DFT results

the (010) Ba2SiTe4 surface (space group P2_1/m) (outermost layer Te, subsurface Ba2SiTe2, from the bulk band edges) was studied in HSE06 hybrid DFT, where its surface ionisation energy equals 5.44 eV.
Within r2SCAN meta-GGA, Pt2Ba (space group P6/mmm) is found to have an imaginary part of the interband dielectric function at 0.5 eV of 2.0, an imaginary part of the interband dielectric function at 0.75 eV of 3.4, an imaginary part of the interband dielectric function at 1 eV of 4.8, an imaginary part of the interband dielectric function at 1.25 eV of 13, an imaginary part of the interband dielectric function at 1.5 eV of 21 and an imaginary part of the interband dielectric function at 2 eV of 19.
Si vacancy in Sr2Si2Se5 (space group P21/c) (site 4e at 0.49 0.02 0.69, in the growth that favours it most) was studied in r2SCAN+rVV10 with HSE06 band edges (remark: further charges may be stable), where its defect formation energy of the -4 charge state for EF at the valence band edge equals 9.91 eV.
Within PET-OMat-S (machine-learned potential), GaSn4S8 (space group F-43m) is found to have a B0 of 41 GPa.
Within r2SCAN+rVV10, In2CuAgTe2Se2 (space group C2) is found to have an aa component of the lattice thermal conductivity tensor at room temperature (BTE with r2SCAN force constants) of 2.11 W/(m·K), a lattice thermal cond. κ_latt ∥ b (T = 300 K, r2SCAN, Boltzmann eq.) of 1.82 W/(m·K), a lattice thermal conductivity along [001] at room temperature obtained by solving the BTE with r2SCAN force constants of 2.28 W/(m·K), a MFP below which phonons contribute 50% of κ_lat at room temperature (r²SCAN, BTE) of 75.7 nm, an isotopically pure average lattice thermal conductivity at room temperature (r2SCAN, BTE) of 2.08 W/(m·K) and a four-phonon (4ph) share of scattering among the phonons responsible for heat transport at room temperature from the Peierls–Boltzmann equation in r2SCAN of 26.0 %.
Within r2SCAN meta-GGA, Mo2Sr2CP2 (space group C2/m) (under biaxial strain of +2% in the (100) plane) is found to have a mean density of states in a window of roughly ±0.2 eV centred on EF of 0.678 states/eV per atom, an energy relative to the unstrained structure of 5.476 meV atom⁻¹ and an average of the two in-plane principal stresses (tension taken as positive) of 2.155 GPa.
Cd2CaSrO4 (space group Cmmm) was studied in r2SCAN meta-GGA, where its average Bader volume of Sr equals 15.2 Å³, its average Bader volume of Ca equals 11.2 Å³, its average Bader volume of Cd equals 15.3 Å³ and its average Bader volume of O equals 14.0 Å³.
Cs3As (space group P6_3cm) was studied in AM05, where its atomic volume equals 48.0 A^3/atom. In the lab, Cs3As (P63cm) shows a volume of 46.77 Å³/atom (293 K, diffraction).
Within DFT-LDA, MoV4 (space group R-3m) (under 4 GPa) is found to have a mean density of states in a window of roughly ±0.2 eV centred on EF of 1.366 states/eV per atom.
CrCuCs2S4 (space group Fddd) was studied in r2SCAN meta-GGA, where its atomic volume equals 29.2 A^3/atom.
ZrRh3 (110) [Pm-3m] on top of Sr2B2O5 (001) [P2_1/c] was studied in r2SCAN+rVV10 (remark: this method failed a lab check: work of separation), where its work of separation equals 1.67 J/m².
Within HSE06 + SOC, GaAs/Hg0.0625Zn0.9375Se on GaAs(110) is found to have a valence band lineup (GaAs measured from Hg0.0625Zn0.9375Se) of 0.809 eV, a theoretical band gap of GaAs of 1.304 eV and a theoretical band gap of Hg0.0625Zn0.9375Se of 2.078 eV.
Within r2SCAN+rVV10, laitakarite (Bi4Se3) is found to have a Bi c-axis RMS displacement at 298 K of 0.140 Å, an rms thermal displacement of Bi atoms normal to the c axis at 298 K of 0.116 Å, a Se c-axis RMS displacement at 298 K of 0.115 Å and an rms thermal displacement of Se atoms normal to the c axis at 298 K of 0.103 Å.
Pu3ULi4Se8 (space group R-3m) was studied in r2SCAN meta-GGA, where its U local moment equals 2.52 μB and its Pu local moment equals 4.87 μB.
K2Ca2SbP (space group P4mm) was studied in r2SCAN+rVV10, where its n(P 3p) per atom summed over filled states equals 4.9 and its band center ε_3p − E_VBM of occupied P states equals -0.69 eV.
Ga4Au2Sc3 (space group C2/m) was studied in PBEsol+D3(BJ)-ATM, where its mean density of states in a window of roughly ±0.2 eV centred on EF equals 0.547 states/eV per atom.
Na2In3GaBr6 (space group C2/m) was studied in r2SCAN+rVV10, where its electron effective mass along b equals 0.32 m₀, its electron m* (∥ c) equals 0.34 m₀ and its electron effective mass m* parallel to the reciprocal axis a* equals 0.56 m₀.
Within r2SCAN+rVV10, a neutral Se vacancy (site 2 of 2) in Pt4SSe2Te5 (space group P3m1) (36-site supercell, all Δμ = 0 relative to the elemental phases) is found to have a ΔEf of 1.94 eV.
Within HSE06 hybrid DFT, C4H17MnN3O10S (space group P-1) is found to have a theoretical band gap of 3.41 eV.
LiN3 (space group C2/m) was studied in r2SCAN meta-GGA, where its electron effective mass mn* (density of states) equals 2.2 m₀, its effective DOS Nc (T = 300 K) equals 8.2e+19 per cm³, its energy separation to the next conduction band equals 1.48 eV, its effective mass (holes) equals 2.0 m₀, its hole DOS mass mdh equals 3.6 m₀ and its 300 K effective density of valence-band states NV equals 1.7e+20 per cm³.
Within r2SCAN meta-GGA, the (130) surface of η-AuSn4 (space group Ccce) is found to have a surface energy per unit area of 0.45 J/m².
double perovskite ReLa2LiO6 was studied in r2SCAN meta-GGA, where its high-frequency edge of the phonon DOS equals 726 cm⁻¹, its arithmetic mean of the phonon frequencies equals 313 cm⁻¹, its first-moment Debye temperature equals 600 K, its width of the largest phonon bandgap equals 14 cm⁻¹, its E_ZPE equals 58.1 meV atom⁻¹ and its specific heat capacity at constant volume cV (T = 298 K) equals 0.355 kJ/(kg K).
Within r2SCAN meta-GGA, the (010) Ti3SiC surface (space group Cmcm) (outermost layer a half layer of Si, subsurface 2 Ti) is found to have a surface energy per unit area of 2.29 J/m².
Within r2SCAN+rVV10, PdCeCsS3 (space group P2_1/m) is found to have an orbital-resolved DOS at EF for Ce 5d (eV⁻¹ per Ce atom) of 0.037, an orbital-resolved DOS at EF for Ce 4f (eV⁻¹ per Ce atom) of 0.33, an orbital-resolved DOS at EF for Pd 4d (eV⁻¹ per Pd atom) of 0.47 and an orbital-resolved DOS at EF for S 3p (eV⁻¹ per S atom) of 0.15.
Hf2Ge (space group I4/mcm) was studied in r2SCAN meta-GGA, where its dNN(Ge–Ge) equals 2.64 Å and its minimum hafnium–germanium bond distance d_min equals 2.83 Å.
TiFe5Al4 (space group P4/mmm) was studied in r2SCAN meta-GGA, where its average Bader volume of Ti equals 9.0 Å³, its average Bader volume of Fe equals 17.3 Å³ and its average Bader volume of Al equals 7.1 Å³.
Within r2SCAN meta-GGA, CoCuSe6 (space group P-1) is found to have a Bader partial charge averaged over Cu sites of 0.51 e, a Bader partial charge averaged over Co sites of 0.56 e and a Bader partial charge averaged over Se sites of -0.18 e.
InCdBiS4 (space group Imma) was studied in r2SCAN+rVV10, where its a-axis electron effective mass equals 0.20 m₀, its electron effective mass along b equals 0.27 m₀ and its electron m* (∥ c) equals 0.31 m₀.
ScOI (space group Pmmn) was studied in r2SCAN+rVV10, where its B0 equals 38 GPa.
FeMgAs2O7 (space group P2_1/c) was studied in r2SCAN+U, where its Bader partial charge averaged over Mg sites equals 1.79 e, its Bader partial charge averaged over Fe sites equals 1.53 e, its Bader partial charge averaged over As sites equals 2.88 e and its Bader partial charge averaged over O sites equals -1.30 e.
SnPb2SrBr8 (space group P2/m) was studied in r2SCAN+rVV10, where its EFG Vzz (Sn) equals -1.64 ×10²¹ V/m² and its tin electric field gradient (EFG) asymmetry parameter equals 0.64.
GaCuMg4 (space group C2/c) was studied in LDA (VWN), where its mean density of states in a window of roughly ±0.4 eV centred on EF equals 0.395 states/eV per atom.